Within mBJ, antiperovskite K3AuO (-1.5% biaxial strain in the (001) plane) (remark: doubtful) is found to have an electron effective mass of 0.51 electron masses. NaN3 (space group R-3m) was studied in LDA, where its electron effective mass equals 1.42 electron masses. Within r2SCAN+rVV10, vacancy-ordered double perovskite Cs2HfCl6 is found to have an electron effective mass of 2.26 electron masses. Y4Hf3ZrO14 (space group R-3m) was studied in PBE, where its electron effective mass equals 0.68 electron masses. Within r2SCAN, CsLaO2 (space group P63/mmc) is found to have an electron effective mass of 0.56 electron masses. Within PBE, Li6BiSb (space group P4/mmm) (1 + 1 superlattice) is found to have an electron effective mass of 0.34 electron masses. InGa2P3 (space group I-4m2) (on the lattice of InGa2As3) was studied in PBEsol, where its electron effective mass equals 0.03 electron masses. Within PBEsol, InGaAlP3 (space group P3m1) is found to have an electron effective mass of 0.13 electron masses. Within r2SCAN+rVV10, rock-salt YN (space group Fm-3m) is found to have an electron effective mass of 0.22 electron masses. Within PBE, In3B2N5 (space group R3m) is found to have an electron effective mass of 0.09 electron masses. Within LDA, Mg2TiGeO6 (space group R3) (+1% uniaxial strain along [0001]) is found to have an electron effective mass of 1.37 electron masses. Experimentally, unstrained BP (zincblende, F-43m) has an electron mass of 0.67 m_e (300 K). Within r2SCAN, zinc-blende BP (space group F-43m) (-3% biaxial strain in the (111) plane) is found to have an electron effective mass of 0.34 electron masses. In experiments on unstrained ZnS (P63mc), the electron mass is 0.28 m_e (experimental value quoted from Madelung's 1992 compilation). hexagonal ZnS (-3% biaxial strain in the (0001) plane, other dimensions held) was studied in PBEsol+D3, where its electron effective mass equals 0.19 electron masses. In experiments on BaSnO3 (Pm-3m), the electron mass is 0.35 m_e (film, 9e+19 carriers per cm³, La-doped, heteroepitaxial on SrTiO3, IR spectroscopy). Within PBEsol, cubic BaSnO3 (space group Pm-3m) is found to have an electron effective mass of 0.15 electron masses. When unstrained InP (F-43m) is measured, the electron mass is 0.077 m_e (conductivity). zinc-blende InP (+2.4% uniaxial strain along [111], other dimensions held) was studied in mBJ, where its electron effective mass equals 0.11 electron masses. Experimentally, unstrained ZnSe (zincblende, F-43m) has an electron mass of 0.17 m_e (300 K, density-of-states). zinc-blende ZnSe (+1% uniaxial strain along [001]) was studied in PBE, where its electron effective mass equals 0.08 electron masses. Within PBEsol, CuAu-ordered Ga0.5Al0.5As (space group P-4m2) (-0.8% uniaxial strain along [001]) (remark: doubtful) is found to have an electron effective mass of 0.08 electron masses. Within r2SCAN, 2H-LiNbSe2 (space group P63/mmc) is found to have an electron effective mass of 0.57 electron masses. Experiment gives unstrained ZnO (wurtzite, P63mc) an electron mass of 0.27 m_e. wurtzite ZnO (space group P63mc) (+2.4% biaxial strain in the (0001) plane) was studied in PBEsol, where its electron effective mass equals 0.14 electron masses. Within LDA, ordered Sn0.5Ge0.5S (space group Pmn21) (+5.4% shear strain between [001] and [100]) (remark: doubtful: the k-points may have missed a band edge, or a crossing of bands) is found to have an electron effective mass of 0.24 electron masses. Within SCAN, NaNCO (space group R3m) (at 5 GPa) is found to have an electron effective mass of 0.60 electron masses. Experimentally, unstrained In2O3 (Ia-3) has an electron mass of 0.3 m_e (density-of-states). In2O3 (space group Pbca) (+2.25% shear strain between [100] and [001]) was studied in r2SCAN, where its electron effective mass equals 0.18 electron masses. Within PBEsol, Rb2HgO2 (space group I4/mmm) (on the lattice of Cs2HgO2) is found to have an electron effective mass of 0.66 electron masses. In experiments on ZnTe (F-43m) at ambient pressure, the electron mass is 0.12 m_e (average weighted mass). ZnTe (space group F-43m) (at 0.5 GPa) was studied in LDA, where its electron effective mass equals 0.09 electron masses. BN (space group F-43m) (-1% biaxial strain in the (111) plane) was studied in r2SCAN, where its electron effective mass equals 0.37 electron masses. ordered Ba0.5Sr0.5O2 (space group Pmmn) (2 + 2 superlattice) was studied in PBE, where its electron effective mass equals 0.61 electron masses. Within LDA, MgBeSe2 (space group P3m1) is found to have an electron effective mass of 0.21 electron masses. LiBePS4 (space group I-4) was studied in PBEsol, where its electron effective mass equals 1.34 electron masses. Mg2H3F (space group Imma) was studied in PBEsol, where its electron effective mass equals 0.55 electron masses. Within r2SCAN, TlGa(BO3)2 (space group R-3) is found to have an electron effective mass of 0.57 electron masses. When SiC (F-43m) is measured, the electron mass is 0.31 m_e (zincblende). Within revPBE+D3(BJ), zinc-blende SiC is found to have an electron effective mass of 0.29 electron masses. InAlO3 (space group R3m) (+2.4% biaxial strain in the (0001) plane, other dimensions held) was studied in r2SCAN, where its electron effective mass equals 0.27 electron masses.